Computed values

Calculations on K2PtTe2 [No. 71] with a fit to the RPA's screening (on r2SCAN's bands) yield a screening wave vector of 1.14 Å⁻¹.
With r2SCAN+U, we obtain for buetschliite-type K2Mn(SeO3)2 a B/G ratio of 2.13, a longitudinal acoustic velocity of 4.83 km s⁻¹, a v_t of 2.60 km s⁻¹, an average elastic wave velocity v_m of 2.90 km s⁻¹, a Debye temperature θ_D of 346 K and a κ_ph,min of 0.90 W/(m·K).
Calculations on a CaMg2Sb2(10-11)/WSe2(0001) junction with r2SCAN+rVV10 with HSE06 band edges yield a valence band offset ΔE_v (positive if lower in WSe2) of 1.16 eV and a conduction band offset ΔE_c (positive if lower in WSe2) of 0.919 eV.
With DFT-r2SCAN, we obtain for YSc2Pd2 [No. 127] an interband part of Im ε(ω) at a photon energy of 3 eV of 8.1 and an interband part of Im ε(ω) at a photon energy of 5 eV of 8.4.
Calculations on Ba2In2P2O [No. 139] with BLYP yield a volume of 29 Å³ per atom.
Calculations on FeCu2Zn [No. 99] with DFT-r2SCAN yield a magnetization M of 0.7 Bohr magnetons per atom.
Calculations on Ti5Cu3Ga2 [No. 156] with DFT (LDA) yield a magnetization M of 0.0 Bohr magnetons per atom.
Calculations on electrons in RbSc(SeO3)2 [P63mc] with r2SCAN+SOC yield a Seebeck coefficient at 900 K and a carrier concentration of 1e+18 cm⁻³ of -815 μV K⁻¹, a Seebeck coefficient at 900 K and a carrier concentration of 1e+19 cm⁻³ of -617 μV K⁻¹, a Seebeck coefficient at 900 K and a carrier concentration of 1e+20 cm⁻³ of -418 μV K⁻¹ and a Seebeck coefficient at 900 K and a carrier concentration of 1e+21 cm⁻³ of -218 μV K⁻¹.
With DFT-r2SCAN, we obtain for Sr2RhO5 [Pnma] a ΔE_hull of 8 meV/atom, an energy of cohesion of 4.84 eV per atom and a mass density of 5.58 g/cc.
With r2SCAN+rVV10, we obtain for C7H6CoN4 [No. 15] a V_zz(Co) of 3.03 ×10²¹ V/m², an EFG asymmetry parameter η at the Co site of 0.79, an absolute value of the nuclear quadrupole coupling constant of cobalt of 30.8 MHz and a highest-frequency Co NQR line of 6.15 MHz.
With DFT-r2SCAN, we obtain for SrMgAl [No. 74] an elastic constant C44 of 33.3 GPa, an elastic constant C55 of 29.4 GPa and an elastic constant C66 of 22.9 GPa.
With WC, we obtain for ScPtCo2 [P4/mmm] (spins parallel) a calculated band gap of 0.0 eV.
With r2SCAN with HSE06 band edges, we obtain for a Zr antisite on the Ca site in Ca2ZrO4 [No. 55] (growth conditions most conducive to defect formation) (remark: further charges may be stable) a ΔE_f(q = +2) with the Fermi energy at the VBM of -7.86 eV, a ΔE_f(q = +1) with the Fermi energy at the VBM of -3.39 eV and a ΔE_f(q = 0) with the Fermi energy at the VBM of 1.84 eV.
Calculations on ordered MgSe0.5S0.5 [No. 122] (temperature: 300) with Boltzmann equation in PET-MAD, on a structure that the potential relaxed and DFT didn't yield a relative coherence contribution to the lattice thermal conductivity at room temperature (BTE, machine-learned potential) of 1.31 %, a 4-phonon scattering normalised by total scattering for heat-transporting modes at room temperature (phonon Boltzmann equation, MLFF) of 8.7 %, a MLIP-BTE mean free path Λ_50 at 50% thermal conductivity accumulation at room temperature of 109.8 nm, a κ_lat (a axis, 300 K, MLIP-BTE) of 15.34 W/(m·K), a MLIP-based phonon thermal conductivity in the b direction at room temperature from Boltzmann transport theory of 15.34 W/(m·K) and a c-axis phonon thermal conductivity κ_ph at room temperature (Boltzmann transport equation, MLFF) of 14.34 W/(m·K).
Calculations on YFeO3 [No. 74] with DFT-PBEsol yield an electronic DOS in a window of about ±0.2 eV centered on the Fermi energy of 0.736 states/eV per atom, a spin polarisation near the Fermi level of -67.76 % and a maximum atom-resolved spin moment of 2.480 μ_B.
Calculations on N-phase NaNbO3 with DFT-r2SCAN yield a hydrostatic piezoelectric coefficient d_h of 13.9 pC/N, a minimum principal strain per unit electric field along the polar axis of -0.9 pC/N, a maximum shear piezoelectric coefficient of 171.0 pC/N and a maximum thickness-shear electromechanical coupling coefficient k² of 64.9 %.
With DFT-HSE06, we obtain for a substitutional Cl impurity at the O site in LaYO3 [No. 187] (substituted fraction x = 1/18) a ΔE_sub of 3.3 eV.
Calculations on neutral interstitial Y in Y5ZrSb6 [No. 12] (36 atoms per supercell, pure elements as reference) with r2SCAN+SOC (remark: doubtful: it includes the strain energy of another functional's geometry) yield a ΔE_f of 3.0 eV.
With DFT-r2SCAN, we obtain for Sc6As3P2Se [No. 12] an elastic constant C44 of 86.9 GPa, an elastic constant C55 of 59.7 GPa, an elastic constant C66 of 56.7 GPa, an elastic constant C15 of 14.0 GPa, an elastic constant C25 of -7.7 GPa and an elastic constant C35 of -6.1 GPa.
With DFT-PBEsol, we obtain for AgCd2AlTe4 [No. 121] (under 1.5 GPa) a lowest optical-branch frequency at the BZ center (negative for an imaginary mode) of 28.18 1/cm.
With r2SCAN+U, we obtain for CoMn2SiO4 [No. 8] (for T = 600 K) a frequency at 50% cumulative lattice thermal conductivity of 56 1/cm and a frequency at 90% cumulative lattice thermal conductivity of 172 1/cm.
With DFT-r2SCAN, we obtain for Cu3Cd2Ga [No. 213] a calculated band gap of 0.0 eV.
Calculations on ZnGeAs2 [No. 115] with DFT-r2SCAN yield a mean Bader effective charge Q_B of Zn of 0.56 e, a mean Bader effective charge Q_B of Ge of 0.53 e and a mean Bader effective charge Q_B of As of -0.54 e.
In experiments on RhSi (P21/c), the volume is 13.04 Å³/atom (diffraction). Calculations on RhSi [No. 14] with DFT-PBE yield a volume of 13 Å³ per atom.
With DFT-r2SCAN, we obtain for the U2N2Se(10-10) surface [No. 164] (outermost layer half a layer of Se, subsurface UN) a surface energy γ of 1.3 J/m².
Calculations on a SiGe(110)/rhombohedral LaAlO3(10-14) junction with r2SCAN+rVV10 with HSE06 band edges yield a valence band offset ΔE_v (positive if lower in LaAlO3) of 4.91 eV and a conduction band offset ΔE_c (positive if lower in LaAlO3) of 0.671 eV.
With r2SCAN+U, we obtain for Ni2ScTaO6 [No. 146] (for T = 300 K) a phonon thermal conductivity along the a axis of 9.5 W/(m·K), a b-axis lattice thermal conductivity of 9.5 W/(m·K) and a κ_L along c of 9.4 W/(m·K).
With SOGGA, we obtain for Nb4MoSi3C8 [No. 156] (+1.6% (0001) biaxial strain, out-of-plane dimension fixed) (remark: doubtful: the average over energy may be far from the value at the Fermi level itself, and can even change the other way) an electronic DOS in a window of about ±0.4 eV centered on the Fermi energy of 0.470 states/eV per atom.
Calculations on AgZn6Ga2 [No. 71] with DFT-r2SCAN yield an interband part of Im ε(ω) at a photon energy of 0.5 eV of 50, an interband part of Im ε(ω) at a photon energy of 0.75 eV of 57, an interband part of Im ε(ω) at a photon energy of 1 eV of 44, an interband part of Im ε(ω) at a photon energy of 1.25 eV of 37, an interband part of Im ε(ω) at a photon energy of 1.5 eV of 36 and an interband part of Im ε(ω) at a photon energy of 2 eV of 40.
With DFT-r2SCAN, we obtain for CuS3O9 [Cc] a hole effective mass at 10 degrees from the direction perpendicular to the ab plane of 30 m_e.
Calculations on BP(110) grown on Ca3AsN(100) with r2SCAN+rVV10 yield a separation work of 0.856 J/m², a shortest film–substrate distance of 3.01 Å and an interface dipole of 2.74 eV.
With r2SCAN with HSE06 band edges, we obtain for interstitial Rh in RhF3 [No. 167] a trap level E_t − E_v (2+/+) of 1.09 eV, a trap depth E_c − E_t (2+/+) of 2.06 eV, a trap level E_t − E_v (+/0) of 1.76 eV and a donor ionization energy (+/0) of 1.39 eV.